{"formula": "oP10-chromium tetraboride", "xc": "PBE", "density ρ [g/cm3]": 4.30, "formation energy with respect to competing phases [meV atom⁻¹]": -59, "cohesive energy [eV per atom]": 6.14, "electronic DOS g(EF) [per eV per atom]": 0.08, "expt.": "density 4.25 g/cm³ (theoretical density)"}
{"formula": "tetragonal LaZnSb2", "sg": "P4/nmm", "xc": "r2SCAN", "density ρ [g/cm3]": 6.98, "formation energy with respect to competing phases [meV atom⁻¹]": 65, "electronic DOS g(EF) [per eV per atom]": 0.35}
{"formula": "rhombohedral ordered Ta0.5Nb0.5S2", "sg": "R3m", "xc": "r2SCAN+rVV10", "total magnetic moment per atom [Bohr magnetons per atom]": 0.25}
{"formula": "orthorhombic bismuth oxysulfide", "sg": "Pnnm", "xc": "r2SCAN+D4", "remark": "without LO-TO splitting", "highest-frequency Γ mode without LO–TO splitting [cm⁻¹]": 548}
{"formula": "LuSe2", "sg": "P21/c", "xc": "r2SCAN+rVV10", "density ρ [g/cm3]": 8.43, "formation energy with respect to competing phases [meV atom⁻¹]": 61, "cohesive energy [eV per atom]": 5.02}
{"formula": "orthorhombic HfPtSi2", "sg": "Pmc21", "case": "(0 1 0) slab, thickness t = 20.4 Å", "xc": "r2SCAN", "remark": "doubtful: it includes the strain energy of another functional's geometry", "surface energy γ [J/m2]": 2.64}
{"formula": "ThIrP", "sg": "P-6m2", "xc": "r2SCAN", "density ρ [g/cm3]": 12.64, "formation energy with respect to competing phases [meV atom⁻¹]": 25, "cohesive energy [eV per atom]": 6.86, "electronic DOS g(EF) [per eV per atom]": 0.49}
{"formula": "tetragonal ordered MgSn0.5Si0.5N2", "sg": "I-4", "case": "+1% biaxial strain parallel to (001)", "xc": "PET-OMAD-S (machine-learned potential)", "atomic volume [Å³ per atom]": 12.3}
{"formula": "trigonal Bi2Sn2Te2S3", "sg": "P-3m1", "case": "orbitals: Bi S Sn Te", "xc": "r2SCAN+rVV10", "E_exf [meV Å⁻²]": 18.6, "Bi s contribution to the monolayer valence band maximum [%]": 4, "Bi p-projected share of the highest occupied states of the isolated monolayer [%]": 3, "S s contribution to the monolayer valence band maximum [%]": 1, "S p-projected share of the highest occupied states of the isolated monolayer [%]": 43, "Sn s contribution to the monolayer valence band maximum [%]": 24}
{"formula": "Sm4O4Se3", "sg": "Amm2", "xc": "PBE", "atomic volume [Å³ per atom]": 19.5, "expt.": "volume 19.02 Å³/atom (293 K, diffraction)"}
{"formula": "Cs3RbNi2O6", "sg": "Pm", "xc": "r2SCAN+U", "density ρ [g/cm3]": 4.47, "formation energy with respect to competing phases [meV atom⁻¹]": 96}
{"formula": "hexagonal LaPd2In", "sg": "P63/mmc", "xc": "r2SCAN", "shear elastic modulus [GPa]": 31, "elastic modulus (E) [GPa]": 83}
{"formula": "hexagonal LiRh6Si4", "sg": "P-6m2", "xc": "linear response in PBEsol", "electron-phonon coupling constant λ": 0.25}
{"formula": "hexagonal TiPtGa", "sg": "P63/mmc", "xc": "r2SCAN+rVV10, from the Fermi surface", "average plasma frequency [eV]": 3.55}
{"formula": "trigonal HgZn2S2Te", "sg": "P3m1", "xc": "PET-OMAD-S (machine-learned potential)", "lowest optical-branch frequency at the BZ center (negative for an imaginary mode) [cm⁻¹]": 31.04}
{"formula": "tetragonal RbTlCl4", "sg": "I41/a", "xc": "r2SCAN+rVV10", "total magnetic moment per atom [Bohr magnetons per atom]": 0.00}
{"formula": "hexagonal RaPdAs", "sg": "P63/mmc", "xc": "r2SCAN", "atomic volume [Å³ per atom]": 27.7}
{"formula": "rhombohedral InBNP", "sg": "R3m", "xc": "LDA", "atomic volume [Å³ per atom]": 13.4}
{"formula": "rhombohedral ZnHfN2", "sg": "R-3m", "xc": "HSE06", "atomic volume [Å³ per atom]": 11.2}
{"formula": "Li2O", "sg": "Fm-3m", "xc": "PBE", "Poisson's ratio from the Hill-averaged bulk and shear moduli": 0.168, "longitudinal sound velocity vl (polycrystalline) [km/s]": 9.214, "polycrystalline transverse sound velocity [km/s]": 5.822, "Debye temperature derived from elastic moduli [K]": 944.0}
{"formula": "cubic AgAl3", "sg": "Pm-3m", "xc": "PBEsol", "density of states within about 0.2 eV of the Fermi energy [states/eV per atom]": 0.344, "average Fermi velocity [10⁵ m/s]": 12.89, "modulus of rigidity (Hill average) [GPa]": 23.39, "isotropic Young's modulus in the Voigt–Reuss–Hill (VRH) scheme [GPa]": 64.68, "second-order elastic constant C11 [GPa]": 152.5, "second-order elastic constant C12 [GPa]": 61.10}
{"formula": "cubic LaZn", "sg": "Pm-3m", "case": "-1.5% biaxial strain parallel to (110)", "xc": "revPBE", "atomic volume [Å³ per atom]": 26.9, "expt.": "unstrained LaZn (Pm-3m): volume 26.37 Å³/atom (diffraction)"}
{"formula": "Cd3HgTe4", "sg": "P-43m", "xc": "LDA", "enthalpy of mixing ΔH_mix from the F-43m end members CdTe and HgTe [meV atom⁻¹]": 2.760}
{"formula": "monoclinic BiP6", "sg": "C2/m", "case": "[001] axis strained uniaxially by +1.5%", "xc": "LDA", "computed band gap Eg [eV]": 0.00}
{"formula": "orthorhombic Cs5GdO4", "sg": "Pbca", "xc": "r2SCAN", "enthalpy of formation [eV per atom]": -1.75}
{"formula": "tetragonal MoRuZn", "sg": "I4mm", "xc": "r2SCAN", "density ρ [g/cm3]": 10.19, "formation energy with respect to competing phases [meV atom⁻¹]": 81, "cohesive energy [eV per atom]": 4.49, "electronic DOS g(EF) [per eV per atom]": 0.47}
{"formula": "ZrSnTe4", "case": "sheet", "xc": "PBE", "density of states within about 0.2 eV of the Fermi energy [states/eV per atom]": 0.358}
{"formula": "hexagonal potassium calcium carbonate fluoride", "sg": "P-6m2", "xc": "HSE06", "total magnetic moment per atom [Bohr magnetons per atom]": 0.00}
{"formula": "orthorhombic silver metavanadate", "sg": "Pnma", "xc": "r2SCAN+U", "enthalpy of formation [eV per atom]": -1.73}
{"formula": "tetragonal KCaBi", "sg": "P4/nmm", "xc": "PBEsol", "computed band gap Eg [eV]": 0.92}
{"formula": "rhombohedral Na2Li2SrP2", "sg": "R-3m", "xc": "r2SCAN+rVV10", "total magnetic moment per atom [Bohr magnetons per atom]": 0.00}
{"formula": "orthorhombic LiAgTe", "sg": "Pnma", "xc": "r2SCAN with spin-orbit coupling", "Eg (r2SCAN+SOC) [eV]": 0.92}